{"formula": "C₆N₆O₃", "sg": "P2₁/c", "case": "at a pressure of 2 GPa", "xc": "r2SCAN+D3(BJ)", "atomic volume [Å³ per atom]": 11.5, "expt.": "C6N6O3 (P21/c) at ambient pressure: volume = 13.90 Å³/atom (293 K, diffraction)"}
{"formula": "GeSiO4", "sg": "Cmmm", "case": "-2% biaxial strain in the (001) plane", "xc": "LDA", "theoretical band gap [eV]": 3.41}
{"formula": "nadorite (PbSbO₂Cl)", "case": "electron transport", "xc": "r2SCAN with spin–orbit coupling", "thermoelectric power at 900 K and a carrier density of 1e+18 cm⁻³ [uV/K]": -513, "thermoelectric power at 900 K and a carrier density of 1e+19 cm⁻³ [uV/K]": -317, "thermoelectric power at 900 K and a carrier density of 1e+20 cm⁻³ [uV/K]": -143}
{"formula": "CdCN₂", "sg": "R3̄m", "case": "Cd 3d5/2 core electrons", "xc": "HSE06", "binding energy with respect to the top of the valence band [eV]": 401.42}
{"formula": "Al₅Ga₂P₆As", "sg": "R3m", "case": "at a pressure of 4 GPa", "xc": "HSE06", "theoretical band gap [eV]": 1.95}
{"formula": "silicon boron zirconium oxynitride glass (Si₀.₆₈B₀.₂₇Zr₀.₀₅O₀.₅₉N₀.₈₅)", "xc": "r2SCAN+rVV10", "remark": "a learned potential made the glass", "longitudinal acoustic (LA) sound velocity vLA [km s⁻¹]": 8.17, "transverse speed of sound [km s⁻¹]": 4.68}
{"formula": "Fe₃Co₄Ge₂", "sg": "P3̄m1", "case": "(011̄3) surface plane, terminated by Fe₃Co₄Ge₂ over Fe₃Co₄Ge₂", "xc": "r2SCAN", "scalar surface stress ½ Tr f (positive if tensile) [N/m]": 2.9}
{"formula": "Pb₂O₃", "sg": "R3̄", "case": "(112̄0) surface plane, slab thickness = 5.8 Å", "xc": "r2SCAN", "surface formation energy [J m⁻²]": 0.63}
{"formula": "Ge₂SiS₄", "sg": "P2₁/c", "case": "electron transport", "xc": "r2SCAN with spin–orbit coupling", "peak thermoelectric power factor per relaxation time at 300 K [×10¹⁰ W/(m K² s)]": 21, "peak thermoelectric power factor per relaxation time at 600 K [×10¹⁰ W/(m K² s)]": 40, "peak thermoelectric power factor per relaxation time at 900 K [×10¹⁰ W/(m K² s)]": 48}
{"formula": "Cs2Al2BiAsH2", "sg": "P3m1", "case": "1 + 1 superlattice", "xc": "HISS", "electron effective mass [m0]": 0.18}
{"formula": "Ba₃As₂P", "sg": "P6̄2m", "case": "hole carriers", "xc": "HSE06 with spin–orbit coupling", "thermoelectric power at 300 K and a carrier density of 1e+18 cm⁻³ [uV/K]": 471, "thermoelectric power at 300 K and a carrier density of 1e+19 cm⁻³ [uV/K]": 278, "thermoelectric power at 300 K and a carrier density of 1e+20 cm⁻³ [uV/K]": 119, "thermoelectric power at 300 K and a carrier density of 1e+21 cm⁻³ [uV/K]": 67}
{"formula": "Ca₂ZnBiN", "sg": "P4/mmm", "xc": "r2SCAN", "real part ε1 of the complex permittivity for 633 nm light": 13, "ε2 at 633 nm": 7.2}